DFT results

When tetragonal Mo2RuNi intermetallic [No. 123] is calculated with PBEsol+DMFT, the γel is 7.964 mJ/(mol K²).
We ran PBEsol+DMFT on tetragonal WV4 intermetallic [No. 87] and found that its γel is 20.085 mJ/(mol K²).
We ran r2SCAN+rVV10 on hexagonal thallium magnesium chloride (Tl5Mg3Cl12) [No. 189] and found that its E_hull is 54 meV atom⁻¹, its cohesive energy is 3.27 eV per atom, its density of states at the Fermi level is 0.25 per eV per atom, its Sommerfeld constant without mass enhancement is 12.0 mJ/(mol K²), its crystal density is 4.88 g/cm3 and its spin-orbit-corrected formation energy per atom is -1.577 eV per atom.
When orthorhombic Hf2Nb2C3N [No. 47] is calculated with PBEsol+DMFT, the γel is 4.544 mJ/(mol K²).
When tetragonal MgPd9Sn2 intermetallic [No. 123] is calculated with DFT-r2SCAN, the E_hull is 11 meV atom⁻¹, the cohesive energy is 4.24 eV per atom, the density of states at the Fermi level is 0.63 per eV per atom, the Sommerfeld constant without mass enhancement is 17.8 mJ/(mol K²), the crystal density is 10.71 g/cm3 and the spin-orbit-corrected formation energy per atom is -0.475 eV per atom.
We ran DFT-PBEsol on monoclinic barium strontium aluminum arsenide (Ba2SrAl2As4) [No. 12] and found that its min. optical phonon freq. at Γ (imag. as negative) is 55.56 cm⁻¹, its linear CTE α_avg (300 K) is 14.28 ×10⁻⁶ K⁻¹, its Gruneisen gamma at room temperature is 1.224, its constant-pressure heat capacity at room temperature is 216.00 J/(mol K) and its S_298.15 is 338.58 J/(mol K).
When Co2Ni2Pt5 [C2/m] is calculated with DFT-r2SCAN, the E_hull is 39 meV atom⁻¹, the cohesive energy is 5.34 eV per atom, the density of states at the Fermi level is 0.80 per eV per atom, the Sommerfeld constant without mass enhancement is 16.92 mJ/(mol K²), the crystal density is 16.5 g/cm3 and the spin-orbit-corrected formation energy per atom is -0.095 eV per atom.
We ran DFT-r2SCAN on monoclinic Y6CSe3S2 [No. 12] and found that its E_hull is 0.0 meV atom⁻¹, its cohesive energy is 5.77 eV per atom, its density of states at the Fermi level is 0.33 per eV per atom, its Sommerfeld constant without mass enhancement is 9.4 mJ/(mol K²) and its crystal density is 5.37 g/cm3.
We ran DFT-r2SCAN on cubic calcium hafnium oxide (Ca6HfO8) [No. 225] and found that its molar heat capacity at constant volume at 50 K is 32 J/(mol K), its molar heat capacity at constant volume at 100 K is 117 J/(mol K), its molar heat capacity at constant volume at 200 K is 250 J/(mol K), its molar heat capacity at constant volume at 298 K is 308 J/(mol K), its molar heat capacity at constant volume at 600 K is 356 J/(mol K) and its molar heat capacity at constant volume at 1000 K is 368 J/(mol K).
We ran r2SCAN+U, quasi-harmonic to first order, at constant pressure, with the electrons' part, if any on monoclinic magnesium nickel oxide (Mg2NiO3) [No. 12] and found that its r2SCAN+U isobaric heat capacity at room temperature is 115.8 J/(mol K).
We ran DFT-r2SCAN on orthorhombic AgZnAl14 intermetallic [No. 38] and found that its E_hull is 36 meV atom⁻¹, its cohesive energy is 3.39 eV per atom, its density of states at the Fermi level is 0.36 per eV per atom, its Sommerfeld constant without mass enhancement is 13.4 mJ/(mol K²) and its crystal density is 3.58 g/cm3.
When Sr (Fm-3m) is measured, the Grüneisen parameter is 1 and the standard entropy is 54.39 J/(mol K) (298 K). When Sr (fcc, Fm-3m) is measured, the linear thermal expansion coefficient is 23 10⁻⁶/K (293 K) and the heat capacity is 26.4 J/(mol K). We ran DFT (LDA) on Sr [Im-3m] and found that its linear CTE α_avg (300 K) is 24.34 ×10⁻⁶ K⁻¹, its Gruneisen gamma at room temperature is 1.163, its constant-pressure heat capacity at room temperature is 26.07 J/(mol K) and its S_298.15 is 53.51 J/(mol K).
When tetragonal manganese aluminum germanide (Mn6AlGe) [No. 123] is calculated with DFT-r2SCAN, the E_hull is 27 meV atom⁻¹, the cohesive energy is 3.50 eV per atom, the density of states at the Fermi level is 0.48 per eV per atom, the Sommerfeld constant without mass enhancement is 9.04 mJ/(mol K²) and the crystal density is 6.56 g/cm3.
We ran DFT-r2SCAN on Y2ScZrO [P4/mmm] and found that its E_hull is 143 meV atom⁻¹, its cohesive energy is 5.31 eV per atom, its density of states at the Fermi level is 0.68 per eV per atom, its Sommerfeld constant without mass enhancement is 8.00 mJ/(mol K²) and its crystal density is 5.08 g/cm3.
When a-(ZnO)0.53(SnO2)0.47 is calculated with r2SCAN+rVV10 (remark: a learned potential made the glass), the S_vib(300 K) is 2.57 k_B per atom and the zero-point energy per atom is 63.7 meV atom⁻¹.
We ran DFT-r2SCAN on tetragonal NaTl2 intermetallic [No. 139] and found that its E_hull is 0.0 meV atom⁻¹, its cohesive energy is 1.88 eV per atom, its density of states at the Fermi level is 0.34 per eV per atom, its Sommerfeld constant without mass enhancement is 2.40 mJ/(mol K²), its crystal density is 8.55 g/cm3 and its spin-orbit-corrected formation energy per atom is -0.168 eV per atom.
We ran DFT-r2SCAN on hexagonal HfRhSn intermetallic [No. 189] and found that its E_hull is 17 meV atom⁻¹, its cohesive energy is 5.78 eV per atom, its density of states at the Fermi level is 0.25 per eV per atom, its Sommerfeld constant without mass enhancement is 1.74 mJ/(mol K²), its crystal density is 11.86 g/cm3 and its spin-orbit-corrected formation energy per atom is -0.755 eV per atom.
When cubic ruthenium platinum phosphide (RuPtP) [No. 216] (-0.5% biaxial strain in the (110) plane) is calculated with PBEsol+DMFT, the γel is 2.550 mJ/(mol K²).
When orthorhombic terbium palladium arsenide (TbPdAs) [No. 62] is calculated with DFT-r2SCAN, the E_hull is 0.0 meV atom⁻¹, the density of states at the Fermi level is 0.016 per eV per atom, the Sommerfeld constant without mass enhancement is 0.12 mJ/(mol K²) and the crystal density is 9.76 g/cm3.
We ran DFT-r2SCAN on tetragonal ordered Ga0.75Al0.25P [No. 121] and found that its 50 K vibrational entropy is 3.4 J/(mol K), its 100 K vibrational entropy is 12.8 J/(mol K), its 200 K vibrational entropy is 32.6 J/(mol K), its 298 K vibrational entropy is 48.4 J/(mol K), its 600 K vibrational entropy is 80.4 J/(mol K) and its 1000 K vibrational entropy is 105.4 J/(mol K).
When hexagonal Sc4SnC2S [No. 187] is calculated with DFT-r2SCAN, the E_hull is 5 meV atom⁻¹, the cohesive energy is 5.86 eV per atom, the density of states at the Fermi level is 0.19 per eV per atom, the Sommerfeld constant without mass enhancement is 3.60 mJ/(mol K²), the crystal density is 4.37 g/cm3 and the spin-orbit-corrected formation energy per atom is -1.164 eV per atom.
We ran PBEsol+DMFT on hexagonal hafnium nickel germanide (HfNi6Ge6) [No. 191] and found that its γel is 23.01 mJ/(mol K²).
When rhombohedral YbU(BO3)2 [No. 148] is calculated with r2SCAN+U, the E_hull is 2 meV atom⁻¹, the density of states at the Fermi level is 0.92 per eV per atom, the Sommerfeld constant without mass enhancement is 21.8 mJ/(mol K²) and the crystal density is 7.01 g/cm3.
We ran DFT-r2SCAN on rhombohedral TiMo7 intermetallic [No. 166] and found that its E_hull is 10 meV atom⁻¹, its cohesive energy is 5.59 eV per atom, its density of states at the Fermi level is 0.48 per eV per atom, its Sommerfeld constant without mass enhancement is 9.04 mJ/(mol K²) and its crystal density is 9.57 g/cm3.
Measurements on Gd5Sb3 (P63/mcm) find a formation enthalpy of -880 kJ/mol (powder, 300 K, calorimetry). We ran r2SCAN+rVV10 on Gd5Sb3 [P63/mcm] and found that its E_hull is 4 meV atom⁻¹, its cohesive energy is 4.85 eV per atom, its density of states at the Fermi level is 0.46 per eV per atom, its Sommerfeld constant without mass enhancement is 8.72 mJ/(mol K²), its crystal density is 8.45 g/cm3 and its spin-orbit-corrected formation energy per atom is -1.120 eV per atom.
We ran DFT-r2SCAN on tetragonal Ta2NiAu intermetallic [No. 99] and found that its E_hull is 70 meV atom⁻¹, its cohesive energy is 6.16 eV per atom, its density of states at the Fermi level is 0.62 per eV per atom, its Sommerfeld constant without mass enhancement is 5.80 mJ/(mol K²), its crystal density is 16.12 g/cm3 and its spin-orbit-corrected formation energy per atom is -0.186 eV per atom.
We ran DFT-r2SCAN on tetragonal Ca2Au2In intermetallic [No. 127] and found that its E_hull is 31 meV atom⁻¹, its cohesive energy is 3.46 eV per atom, its density of states at the Fermi level is 0.54 per eV per atom, its Sommerfeld constant without mass enhancement is 6.40 mJ/(mol K²), its crystal density is 8.04 g/cm3 and its spin-orbit-corrected formation energy per atom is -0.778 eV per atom.
When a-B5C90N5 (at.%, ρ = 3.092 g/cm³) is calculated with r2SCAN+rVV10 (remark: a learned potential made the glass), the S_vib(300 K) is 0.463 k_B per atom and the zero-point energy per atom is 168 meV atom⁻¹.
When rhombohedral titanium gallium nitride (Ti2GaN) [No. 166] is calculated with PBEsol+DMFT, the γel is 5.076 mJ/(mol K²).
When trigonal W3TiC2Si2 [No. 156] is calculated with PBEsol+DMFT, the γel is 7.672 mJ/(mol K²).
When tetragonal Y5AgZn2 intermetallic [No. 140] is calculated with DFT-r2SCAN, the E_hull is 43 meV atom⁻¹, the cohesive energy is 3.54 eV per atom, the density of states at the Fermi level is 0.95 per eV per atom, the Sommerfeld constant without mass enhancement is 17.92 mJ/(mol K²) and the crystal density is 5.45 g/cm3.
When orthorhombic Y2Ag4Zn3 intermetallic [No. 69] is calculated with DFT-r2SCAN, the E_hull is 0.0 meV atom⁻¹, the cohesive energy is 3.02 eV per atom, the density of states at the Fermi level is 0.50 per eV per atom, the Sommerfeld constant without mass enhancement is 10.53 mJ/(mol K²) and the crystal density is 8.01 g/cm3.